DFT results

crystal, symmetry, system, functional, remark, result, experimental value
hexagonal Hf9Mo3Re2 intermetallic, P63/mmc, -, r²SCAN, -, volume 19.8 Å³ per atom, -
TlTe3, Cmcm, -, r2SCAN+rVV10, -, formation energy -0.06 eV per atom, -
CdHg3S4, P-43m, -, Stillinger-Weber (force field), -, energy of mixing from HgS and CdS in the F-43m structure 0.033 meV/atom, -
CaTiGeO5, P21/c, -, HSE, -, calculated least direct gap 4.68 eV, -
cubic rubidium titanium chloride (RbTiCl3), Pm-3m, kelvin: 600, "PBEsol+DMFT on the frontier bands at 600 K, paramagnetic", -, paramagnet's gap by DMFT on the frontier bands 2.5 eV; paramagnet's lasting local moment along one axis by DMFT on the frontier bands 2 μB; instantaneous local moment along one axis by DMFT on the frontier bands 1.99 μB, -
Cs2HgTiF6, Fm-3m, at 3 GPa, GGA-PBEsol, -, volume 19.6 Å³ per atom, -
NaCl-type barium selenide, -, -, HSEsol, -, net magnetic moment 0.00 μB per atom, -
chalcopyrite cadmium silicon arsenide, -, -, r²SCAN, -, volume 23.9 Å³ per atom, -
rhombohedral rubidium protactinium tantalum oxide (Rb7PaTa6O21), R3, -, r²SCAN, -, formation energy -2.90 eV per atom, -
K2CuMnF6, Cmc21, -, r2SCAN+U, -, lead of parallel spins over the best other order -94 meV per magnetic atom, -
cubic Cs4I3Br, Im-3m, -, PET-OMAD-S (machine-learned potential), -, formation energy -1.71 eV per atom, -
tetragonal nickel dihydride, I4/mmm, -, "a learned potential, which relaxed it where DFT didn't", -, "volume, as a learned potential alone relaxes it 6.39 Å³ per atom; formation energy, as a learned potential alone relaxes it 0.426 eV per atom; energy above rivals, as a learned potential alone relaxes it 450 meV per atom", -
triclinic Si7O2N7H3, P1, -, r²SCAN, -, density 2.25 g/cm³; energy above competing phases 21 meV/atom; cohesive energy 5.45 eV/atom, -
TiGeSb, P4/nmm, -, GGA-PBEsol, -, resistivity from phonons at 300 K (in the basal plane) 16.13 μΩ cm; resistivity from phonons at 300 K (along c) 60.62 μΩ cm; electron-phonon coupling constant λ 0.286; electrons' mean free path at 300 K 8.633 nm, -
chalcopyrite ZnSnP2, I-42d, -, PET-OMAD-S (machine-learned potential), -, shear modulus (Hill average) 35.94 GPa; Young's modulus (Hill average) 92.07 GPa; elastic constant C11 100.2 GPa; elastic constant C12 54.11 GPa; elastic constant C13 54.75 GPa; elastic constant C33 103.1 GPa, -
hexagonal bismuth tellurochloride, P63mc, orbitals: Bi Cl Te, r2SCAN+D4, -, exfoliation energy 13.7 meV/Å²; share of Bi s at the top of a free layer's filled states 9 %; share of Bi p at the top of a free layer's filled states 16 %; share of Cl s at the top of a free layer's filled states 1 %; share of Cl p at the top of a free layer's filled states 14 %; share of Te s at the top of a free layer's filled states 1 %, -
orthorhombic neodymium silver telluride (NdAgTe2), P21212, -, r²SCAN, -, volume 31.9 Å³ per atom, -
CsTlTeS2, Cc, -, DD-RSH-CAM with spin-orbit coupling, -, calculated excess of the least direct gap over the band gap by DD-RSH-CAM 0.07 eV, -
cubic aluminum antimonide, F-43m, -, GGA-PBE, -, volume 30.1 Å³ per atom, volume = 28.86 Å³/atom (diffraction)
fcc copper, -, -2.4% biaxial strain in the (001) plane, vdW-DF-cx, -, "resistivity times mean free path, ρλ (in the basal plane) 6.545 10⁻¹⁶ Ω m²; resistivity times mean free path, ρλ (along c) 6.355 10⁻¹⁶ Ω m²; energy relative to the unstrained cell 5.957 meV/atom; mean in-plane stress, positive in tension -4.265 GPa", -
K12Fe24O41, Cm, -, r2SCAN+U, the magnetic order is undecided, largest atomic moment 4.02 μB; magnetisation 0.24 T; lead of parallel spins over the best other order -154 meV per magnetic atom, -
trigonal molybdenum tungsten antimonide (MoWSb2), P-3m1, -, GGA-PBEsol, -, net magnetic moment 0.00 μB per atom, -
orthorhombic niobium oxynitride, Pca21, -, r²SCAN, -, net magnetic moment 0.00 μB per atom, -
orthorhombic CsBi2ClF6, Cmcm, -, r²SCAN, -, electronic permittivity 3.13, -